Ca3Fe2Si3O12 (Ia-3d): theory against experiment

Mean speed of sound. Experiment gives 5.386 km/s (measured elastic constants). Calculations give 5.32 km/s with r2SCAN+U.

Néel temperature. In the lab it is 11 K (andradite garnet), 12 K (garnet), 11.5 K (andradite) and 11.4 K (andradite, Mössbauer spectroscopy). Calculations give 12 K with r2SCAN+U.

Volume. Measurements give 10.97 Å³/atom (293 K, diffraction), 10.97 Å³/atom (293 K, diffraction), 10.95 Å³/atom (200 K, diffraction) and 10.96 Å³/atom (diffraction). Calculations give 10.54 Å³/atom with DFT-LDA, 11.59 Å³/atom with revPBE, 11.41 Å³/atom with BEEF-vdW, 10.92 Å³/atom with DFT (PBEsol), 11.06 Å³/atom with PBEsol, at 300 K with vibrations, on the crystal relaxed again in that, 10.99 Å³/atom with hybrid DFT (HSE06), 11.05 Å³/atom with optB86b-vdW, 11.32 Å³/atom with DFT (PBE), 11.02 Å³/atom with vdW-DF3-opt2, 11.69 Å³/atom with RPBE, 10.99 Å³/atom with r2SCAN+U, 10.97 Å³/atom with PBE0, 11.34 Å³/atom with PBE+U and 10.96 Å³/atom with DFT (r2SCAN).

Lattice constant a. In the lab it is 12.04 Å (garnet), 12.048 Å (andradite, synthetic end member) and 12.056 Å (200 K, diffraction). Calculations give 12.09 Å with optB86b-vdW, 11.97 Å with HSEsol, 12.04 Å with r2SCAN+D4, 12.06 Å with DFT (r2SCAN), 12.04 Å with DFT (PBEsol), 12.19 Å with DFT (PBE), 12.04 Å with r2SCANh, 12.07 Å with hybrid DFT (HSE06), 12.07 Å with vdW-DF-cx, 11.9 Å with DFT-LDA, 12.1 Å with rev-vdW-DF2, 12.29 Å with revPBE, 12.29 Å with BLYP and 12.06 Å with PBE0.

Debye temperature. In the lab it is 721 K (from elastic constants, measured elastic constants). Calculations give 712 K with r2SCAN+U.

Highest zone-center phonon (calculated without LO-TO splitting). Measurements give 995 cm⁻¹ (andradite, highest Raman-active band, Raman spectroscopy). Calculations give 992 cm⁻¹ with r2SCAN+U.